DFT results

When Cs2Hg6S7 (P42nm) is measured, the volume is 27.62 Å³/atom (215 K, diffraction). We ran GGA-PBEsol on Cs2Hg6S7 [P42nm] and found that its cell volume per atom is 27.0 A^3/atom.